Compound  Symmetry  Case  Method  Remark  Result  measured
wurtz-stannite Cu₂CdSnS₄  -  Cd antisite on the Cu site, under the most favorable growth conditions for the defect  r2SCAN with HSE06 band edges  -  defect formation energy at mid-gap 0.36 eV  -
orthorhombic Sm₂TiO₅  -  T/K = 300  r²SCAN  -  κL 6.8 W/(m K); lattice thermal conductivity without isotope scattering 6.9 W/(m K); lattice contribution to the thermal conductivity with 100 nm grains 3.9 W/(m K); phonon thermal diffusivity 3.0 mm²/s; volumetric heat capacity at constant volume 2.28 MJ/(m³ K); heat-capacity-weighted anharmonic phonon linewidth as a percentage of frequency 2.2  -
Ni₅Cu₂Al  I4/mmm  -  r²SCAN  -  occupation n_3d per Ni atom 8.9; normalized first moment of the occupied Ni 3d projected density of states about EF -1.95 eV; occupation n_3d per Cu atom 9.7; normalized first moment of the occupied Cu 3d projected density of states about EF -2.97 eV; occupation n_3p per Al atom 2.5; normalized first moment of the occupied Al 3p projected density of states about EF -4.34 eV  -
Ta₂V  P4/mmm  -  PBEsol+DMFT  -  largest persistent d-electron local moment in the paramagnet 0.505 Bohr magnetons; largest equal-time local magnetic moment of any d shell 1.915 Bohr magnetons; quasiparticle mass enhancement 1.232  -
ordered Sn₀.₅Ge₀.₅Te  Pm  -  r2SCAN+rVV10  -  occupation n_5s per Sn atom 1.8; Sn 5s-band center vs. VBM (occupied states) -6.58 eV; occupation n_5p per Sn atom 2.0; occupation n_4s per Ge atom 1.9; Ge 4s-band center vs. VBM (occupied states) -7.85 eV; occupation n_4p per Ge atom 2.2  -
CaSn₅Se₆  C2/m  -  r2SCAN+rVV10  has imaginary modes; may be too low, without LO-TO splitting  ω_max 201 cm-1  -
Ti₂Nb₂Ir  I4/mmm  -  r²SCAN  -  stiffness matrix element C11 250 GPa; stiffness matrix element C12 164 GPa; stiffness matrix element C13 135 GPa; stiffness matrix element C33 270 GPa; stiffness matrix element C44 71.3 GPa; stiffness matrix element C66 63.7 GPa  -
C₈H₄O₄Sn  C2  -  r2SCAN+rVV10  -  distance to the convex hull 233 meV/atom; cohesion energy 5.54 eV/atom; calculated density 2.50 g/cm³; heat of formation with spin-orbit effects included -0.486 eV/atom  -
CoIr₇  Fm3̄m  neutral Ir-site vacancy, Wyckoff position 24d at (0, 0.25, 0.25), in the Ir-rich limit  r²SCAN  -  defect formation energy without geometry optimisation 2.20 eV; Δμ_tot 0.3 Bohr magnetons  -
amorphous SiO₂/largely crystalline HfO₂ with a layer of U-Al oxide containing 75% U and 25% Al  -  -  r2SCAN with HSE06's opening  a learned potential made the glass  calculated slab bandgap 2.691 eV  -
BaRe₂O₆  Pbam  -  r²SCAN  -  smallest principal value of ħω_p 0.64 eV; principal plasma energy ratio ħω_p,mid/ħω_p,max 0.13; α_sol (flat surface) 45 %; daylight transmittance at a film thickness of 10 nm 75 %; Q_LSP (−ε′/ε″) at 633 nm 0.89; reflectance at 633 nm 62 %  -
La₂CrNi₃As₄  P4̄m2  -  r²SCAN  -  D(EF) 0.41 per eV per atom  -
Ag2MgSnS4  P-42m  -  GW (G₀W₀@r2SCAN)  -  calculated band gap Eg 1.79 eV  -
MoNiPt₂  I4/mmm  -  r²SCAN  -  plasma energy 4.76 eV; RMS Fermi velocity 4.24 ×10⁵ m/s; ρλ 9.84 ×10⁻¹⁶ Ω m²; min. plasma freq. 3.75 eV; maximum plasma energy ħω_p 5.19 eV; ρ × λ (best axis) 8.61 ×10⁻¹⁶ Ω m²  -
CaCuO₂  Cmcm  -  HSE  -  high-frequency dielectric constant 4.23; refr. index 2.06; linear birefringence 0.440; normal-incidence reflectance below the band gap 0.120; electronic polarizability volume 6.17 Å³ per formula unit  -
Tl2Cu3(SeO3)6  P-1  -  r2SCAN+U  -  cell volume per atom 14.4 Å3/atom  volume 14.19 Å³/atom (diffraction)